Crystal	Symmetry	Case	measured	Method	Remark	Result
FePt4Ni4	I4/mmm, tetragonal	-	-	BLYP	-	average DOS within approximately ±0.4 eV of the Fermi level 1.048 states/eV per atom; spin polarization around the Fermi energy -25.73 %; maximum local spin moment 2.925 μB
Bi14O16(SeO4)5	C2	Pb on Bi's site, site 4c at 0.24 0 0.82	-	r²SCAN with HSE06 band edges	further charges may be stable	number of unpaired electrons (q = +2) 1; number of unpaired electrons (q = -1) 0.00
Gd2Ir2Cu	Immm, orthorhombic	-	-	r2SCAN meta-GGA	-	atomic volume 20 Å³ per atom
Ca3Ag3Al	C2/m, monoclinic	-	-	r2SCAN meta-GGA	-	n(Ag 4d) per atom summed over filled states 9.9; DOS-weighted average of E − EF over occupied Ag 4d states -5.20 eV; n(Al 3p) per atom summed over filled states 2.9; DOS-weighted average of E − EF over occupied Al 3p states -2.20 eV
Nb2B3	Cmcm, orthorhombic	neutral B vacancy (V_B)	-	r²SCAN with the RPA's correction	-	vacancy formation energy for the most electronegative species with RPA correction 0.88 eV
Y12Ni6Sn	Im-3, cubic	-	-	r2SCAN meta-GGA	-	net spin magnetic moment including spin–orbit interaction 1.77 μB per formula unit
H4CrO2Br2	C2/m, monoclinic	-	-	HLE16	-	maximum local spin moment 3.965 μB
L10 NiPt	P4/mmm, tetragonal	double counting: fixed, kelvin: 600	Pt0.5Ni0.5 (alloy, disordered fcc, Fm-3m): band gap 0 eV (a metal, no gap)	r²SCAN+DMFT at 600 K with a fixed double counting, paramagnetic	-	DMFT bandgap Eg in the PM phase 0.0 eV
MnFe8	I4/mmm	-	-	r2SCAN meta-GGA	-	d ln μ/d ln V of the magnetic moment μ 0.71; bulk modulus of elasticity 155 GPa
La2YAl2	Immm	-	-	r2SCAN meta-GGA	-	C11 104 GPa; C12 30.0 GPa; C13 34.0 GPa; C22 117 GPa; C23 33.8 GPa; C33 50.6 GPa
Hf5TiC6	C2/m, monoclinic	-	-	r2SCAN meta-GGA	-	incompressibility 245 GPa
Mo2Si2O7	P21/c, monoclinic	double counting: following, bands: r2scan, kelvin: 600	-	r²SCAN+DMFT at 600 K	-	smaller of the magnetic-ion shares of the valence and conduction band edge states in DMFT, taken as 0 when no gap exists or a wide band sets it 85 %
Mg3In12Sn	P4/mmm	-	-	r2SCAN meta-GGA	-	G-modulus 6.5 GPa; E-modulus 18.6 GPa; negative ratio of transverse to axial strain 0.43; density 6.54 g cm⁻³; bulk modulus of elasticity 44.8 GPa; Ranganathan–Ostoja-Starzewski anisotropy index 0.55
CuInSn	P4/nmm, tetragonal	-	-	MACE-MPA-0 (machine-learned potential)	-	atomic volume 23 Å³ per atom
InGa3N4	P3m1	at 600 K	-	r2SCAN meta-GGA	-	size of cubic forces relative to harmonic forces in per cent for classical thermal motion 21; percentage of the inverse lifetime of heat-carrying phonons due to four-phonon collisions 13; tunnelling contribution as a percentage of thermal conductivity 0.00
a-Zr0.42Te0.58O2	-	-	-	r²SCAN+rVV10	a learned potential made the glass	average Born dynamical charge of oxygen -2.28 e; average Born dynamical charge of tellurium 4.03 e; average Born dynamical charge of zirconium 5.26 e
bronze-phase titanium dioxide	-	uniaxial strain ∥ [010]: +1%, transverse dimensions constant	unstrained TiO2 (anatase, I41/amd): smallest direct gap 3.5 eV	TM	-	calculated smallest valence-to-conduction band gap at the same k-point 2.983 eV
BaCoF4	Cmc21, orthorhombic	-	-	HSE06 hybrid DFT	-	calculated direct band gap 5.16 eV
NH4PbF3	R3c, rhombohedral	-	-	optB86b-vdW	-	density 4.50 g cm⁻³; formation energy ΔEcp relative to the most competing phases 25 meV per atom
NdRe2 Laves phase	-	-	-	r2SCAN meta-GGA	-	C11 243 GPa; C12 187 GPa; C13 164 GPa; C33 247 GPa; C44 11.6 GPa
a-Hf0.56Ta0.44O2.22	-	-	-	r²SCAN+rVV10	a learned potential made the glass; this method failed its lab check; its conductivities tend to be low	κAF at 100 K 0.359 W/(m·K); κAF at 150 K 0.487 W/(m·K); κAF at 200 K 0.586 W/(m·K); κAF at 250 K 0.661 W/(m·K); κAF at 400 K 0.789 W/(m·K); κAF at 500 K 0.832 W/(m·K)
NaBaBO3	C2/m	-	-	DFT (PBEsol)	without LO-TO splitting	highest phonon wavenumber at q = 0 (without LO–TO splitting) 1220 cm⁻¹
UOBr4	I4/m, tetragonal	-	-	HSE06 hybrid DFT	-	calculated direct band gap 2.35 eV; bandgap calculated with spin–orbit coupling (SOC) 1.93 eV; calculated smallest same-k valence-to-conduction gap with SOC 2.12 eV
SiAsTe3	R-3	(10-14) surface, ending in Te over AsTe and Si, from the bulk band edges	-	HSE06 hybrid DFT	-	surface electron affinity (EA) 4.1 eV
SrCoGe2O6	C2/c, monoclinic	-	-	HSE06 hybrid DFT	-	calculated band gap 3.5 eV
Mg6Cd2Zn4Te3Se9	Pm, monoclinic	constrained to the Mg6Cd2Zn4Te3S9 lattice	-	HSE06 hybrid DFT	-	calculated band gap 1.2 eV
Pd4PtIn	Cmmm, orthorhombic	-	-	r2SCAN meta-GGA	-	G-modulus 49.3 GPa; E-modulus 136 GPa; negative ratio of transverse to axial strain 0.37; density 13 g cm⁻³; bulk modulus of elasticity 181 GPa; Ranganathan–Ostoja-Starzewski anisotropy index 1.6
Na2HfCl4Br2	I4/m, tetragonal	-	-	PET-OMAD-S (machine-learned potential)	-	atomic volume 28 Å³ per atom
a-In0.93Zn0.07O1.47	-	-	-	r²SCAN+rVV10	a learned potential made the glass; this method failed its lab check; its conductivities tend to be low	κAF at 100 K 0.456 W/(m·K); κAF at 150 K 0.598 W/(m·K); κAF at 200 K 0.695 W/(m·K); κAF at 250 K 0.761 W/(m·K); κAF at 400 K 0.857 W/(m·K); κAF at 500 K 0.885 W/(m·K)
BaGeF6	Fm-3m	-	-	r2SCAN meta-GGA	-	formation energy -3.3 eV atom⁻¹
α-tellurium dioxide	P41212, tetragonal	Ag incorporated on the Te sublattice (Ag_Te), 1 in every 16 substituted	undoped TeO2 (P41212): band gap 3.58 eV (powder, 295 K, diffuse reflectance)	HSE06 hybrid DFT	-	calculated largest energy gap near the Fermi level 1.861 eV; calculated energy of the lowest unoccupied state relative to the highest occupied state 0.839 eV; net spin magnetic moment per cell 1 μB; maximum local spin moment 0.269 μB
MnNi2Pt8	C2/m, monoclinic	-	-	r2SCAN meta-GGA	-	Vzz(Mn) 0.78 ×10²¹ V/m²; quadrupole asymmetry parameter for manganese 0.56; abs(CQ) for Mn 6.21 MHz; maximum manganese nuclear quadrupole resonance (NQR) frequency 1.77 MHz; Vzz(Ni) 4.36 ×10²¹ V/m²